Computed values

With r²SCAN, we obtain for LaCu2SnSb (space group P4/nmm) a per-atom electron population of the occupied Sb(5p) states of 3.9 and an antimony 5p band centre (filled states only, Fermi level at zero) of -3.64 eV.
Calculations on InGa4Sb2As3 (space group R3m) with PET-OMat-S (machine-learned potential) yield a K0 of 48 GPa.
Calculations on Kr (space group No. 225) with HSE06+D3 (remark: doubtful) yield a hole conductivity effective mass (directional harmonic mean) of 2.826 m0.
With r²SCAN, we obtain for Co₂Zn₂B (space group No. 127) a mean atomic volume of 11.0 Å3/atom.
Calculations on Ca₃ZnGa₂ (space group No. 65) with r²SCAN yield a mean atomic volume of 24.3 Å3/atom.
Calculations on TiMoP2 (space group P-3m1) with HSE06 yield a lowest zone-centre optic mode frequency (negative when imaginary) of 229.9 1/cm.
Calculations on Ba₅Sr₃Ir₂ (space group No. 72) with r²SCAN yield a closest Ba–Ir contact distance of 2.83 Å, a closest Sr–Ir contact distance of 2.97 Å and a minimum Ba–Ba interatomic distance of 4.19 Å.
Calculations on a carbon-on-oxygen substitution in amorphous Si₃₆.₃₆O₄₅.₄₅N₁₈.₁₈ (⟨…⟩ over sites) with HSE06 (remark: this method missed its lab check in oxides; a learned potential made the glass; HSE06 spreads holes too much in silica) yield a vertical charge transition level above the VBM, charge +2 to +1 of 2.31 eV, a vertical trap depth below the conduction band edge for q = +2 → +1 of 3.15 eV, a vertical charge transition level above the VBM, charge +1 to 0 of 3.78 eV, a vertical trap depth below the conduction band edge for q = +1 → 0 of 1.75 eV, a vertical charge transition level above the VBM, charge 0 to -1 of 4.32 eV and a vertical trap depth below the conduction band edge for q = 0 → -1 of 1.16 eV.
Calculations on Ag₂HgSiS₃Te (space group No. 8) ((010) biaxial strain, ε = +2%) with HSE06 yield a computed energy gap of 1.04 eV.
With r²SCAN, we obtain for Li2BaSiS4 (space group I-42m) a lattice thermal conductivity along the a axis at room temperature from the Boltzmann transport equation with r2SCAN of 3.28 W/m·K, a b-axis κl at room temperature obtained by solving the BTE with the r²SCAN functional of 3.28 W/m·K, a lattice thermal conductivity along the c axis at room temperature (BTE, r2SCAN) of 2.97 W/m·K, a Λ50 at room temperature (phonon BTE, r2SCAN) of 32.6 nm, an average LTC at room temperature excluding isotope scattering, from r2SCAN Boltzmann transport calculations of 3.21 W/m·K and a four-phonon contribution to the total scattering rate of heat-carrying phonons at room temperature (BTE, r2SCAN) of 5.9 %.
Calculations on CeSn₇O₁₆ (space group No. 113) (NSP calculation) with HSE06 yield a mean atomic volume of 12.4 Å3/atom.
Calculations on Ta3CrAl2C2 (space group P3m1) with r2SCAN + SOC yield a magnetic anisotropy energy density of -0.67 MJ/m³, a MAE of -0.47 meV per magnetic atom and a spin magnetisation of 0.24 T.
With PBEsol, we obtain for LaIr (space group No. 194) (remark: without LO-TO splitting) a highest optical phonon frequency at Γ of 154 1/cm.
Calculations on RbK₂PaF₈ (space group No. 119) with r²SCAN yield a mean atomic volume of 18.0 Å3/atom.
With HSE06, we obtain for Ba₂ThTiO₆ (space group No. 123) a computed direct band gap of 3.87 eV.
With r²SCAN, we obtain for YMg₄Ag (space group No. 51) an electric field gradient (EFG) Vzz at yttrium nuclei of 4.38 ×10²¹ V/m², an EFG asymmetry (Y) of 0.38, an electric field gradient (EFG) Vzz at silver nuclei of -0.81 ×10²¹ V/m² and an EFG asymmetry (Ag) of 0.68.
Calculations on the (10-11) surface of CaAl2Si2-type BaCd2As2 (space group P-3m1) (ending in Cd over As, from the bulk band edges) with HSE06 yield a CBM depth below vacuum of 2.91 eV.
Calculations on Ba₂YbSbO₆ (space group No. 225) (temp. 300 K) with r²SCAN yield a phonon thermal conductivity of 5.7 W/m·K, a monoisotopic lattice thermal conductivity of 5.7 W/m·K, a phonon thermal conductivity κph in grains of size 100 nm of 4.2 W/m·K, a phonon thermal diffusivity of 2.4 mm²/s, a volumetric heat capacity at constant volume of 2.32 MJ/(m³ K) and a specific-heat-weighted anharmonic phonon linewidth in percent of frequency of 1.9.
Calculations on Ca₄NiZn₃ (space group No. 25) with r²SCAN yield a Fermi-level density of states of 0.67 per eV per atom.
With PBEsol, we obtain for the (100) In₂AlNAs₂ surface (space group No. 119) (5.9 Å thick film) a γ_surf of 0.78 J/m^2.
Calculations on Ba2CuSi2O7 (space group P-421m) (at 2 GPa) with HSE06 yield a mean atomic volume of 15.0 Å3/atom. In the lab, Ba2CuSi2O7 (P-421m) at ambient pressure shows a volume of 15.19 Å³/atom (diffraction).
Calculations on Pd₃PtZn₆ (space group No. 11) with r²SCAN yield a Fermi-level density of states of 0.29 per eV per atom.
Calculations on Sc2MgAg (space group P4/mmm) with r²SCAN yield a computed energy gap of 0.00 eV.
Calculations on Ca₂FeNi₃P₄ (space group No. 115) with r²SCAN yield a N_3d(EF) of Ca in states/(eV·Ca atom) of 0.18, a N_3d(EF) of Fe in states/(eV·Fe atom) of 0.93, a N_3d(EF) of Ni in states/(eV·Ni atom) of 0.51 and a N_3p(EF) of P in states/(eV·P atom) of 0.26.